Nb6MoPt in I4/mmm / r2SCAN / volume per atom 17.3 Å^3/atom
WAl2O5 in P-1, triclinic / r2SCAN / volume per atom 10.4 Å^3/atom
HgxCd1−xTe (x = 0.257) in F-43m, cubic, configurationally random alloy / r2SCAN+rVV10 / volume per atom 34.6 Å^3/atom
Ba5Sb2OS in P4/mmm, tetragonal / r2SCAN+rVV10 / volume per atom 36.1 Å^3/atom
NiCu2Rb3F9 in C2, monoclinic / r2SCAN+U / volume per atom 13.8 Å^3/atom
Zr4BN2 in Cmcm / r2SCAN / volume per atom 14.3 Å^3/atom
ZnIrNiBa in R3m, rhombohedral / r2SCAN / volume per atom 21.8 Å^3/atom
Ba2Ca2PBiS in I4mm, tetragonal / PBEsol / volume per atom 32.5 Å^3/atom
CuRbSbCl5 in C2/c, monoclinic / r2SCAN+rVV10 / volume per atom 28.6 Å^3/atom
V4Ag2SrO12 in P4/nbm, tetragonal / HSE06 / volume per atom 15.1 Å^3/atom
CoNiZnSn in F-43m / r2SCAN / volume per atom 13.5 Å^3/atom
GaAg4Sr in Cmmm, orthorhombic / r2SCAN / volume per atom 21.0 Å^3/atom
FrICl2 in R-3m / HSE06 / volume per atom 39.0 Å^3/atom
NdLiO2 in P21/c, monoclinic / r2SCAN / volume per atom 12.4 Å^3/atom
GeClBr in C2/m, monoclinic, at 2 GPa / rVV10 / volume per atom 26.2 Å^3/atom
Tl2Ba2CaCu2O8 in I4/mmm / LDA / volume per atom 13.9 Å^3/atom [experiment: volume = 14.52 Å³/atom (diffraction)]
CdHg3S4 in R3m, +2.4% uniaxial strain along [1-100] / Stillinger-Weber (force field) / volume per atom 25.3 Å^3/atom
3C-GaP / revPBE / volume per atom 21.3 Å^3/atom [experiment: volume = 20.24 Å³/atom (diffraction)]
Zr4RhCu in Cmmm / HSE06 / volume per atom 19.2 Å^3/atom
Pd3MnV in C2/c, monoclinic / r2SCAN / volume per atom 14.7 Å^3/atom
Bi2O2S in P-3m1, trigonal, +1% biaxial strain in the (0001) plane / HSE06 / volume per atom 18.5 Å^3/atom
NaCl-type HoTe / r2SCAN / volume per atom 28.5 Å^3/atom [experiment: volume = 27.98 Å³/atom (diffraction)]
OsTe2 in Pnnm, orthorhombic / r2SCAN / volume per atom 23.2 Å^3/atom [experiment: OsTe2 (Pa-3): volume = 21.81 Å³/atom (diffraction)]
Be2MgP2 in P-3m1, trigonal / r2SCAN / volume per atom 14.3 Å^3/atom
Nb2HfC2 in Immm, orthorhombic / PBEsol / volume per atom 13.6 Å^3/atom
Y2GeCl2 in R-3m, rhombohedral / vdW-DF2 / volume per atom 28.1 Å^3/atom
rhombohedral perovskite NbKO3 / HSE06 / volume per atom 13.0 Å^3/atom [experiment: NbKO3 (P4mm): volume = 12.98 Å³/atom (diffraction)]
Sn2Au7C in P-1, triclinic / r2SCAN / volume per atom 19.4 Å^3/atom
Ru2Rh in Cmcm / r2SCAN / volume per atom 13.6 Å^3/atom
Sr5CaCd4 in P4/mmm, +2% biaxial strain in the (001) plane / SevenNet-0 (machine-learned potential) / volume per atom 37.6 Å^3/atom
AlKSe2 in C2/c, monoclinic / r2SCAN+rVV10 / volume per atom 29.0 Å^3/atom
SrAg3Ga9 in C2/m / r2SCAN / volume per atom 18.9 Å^3/atom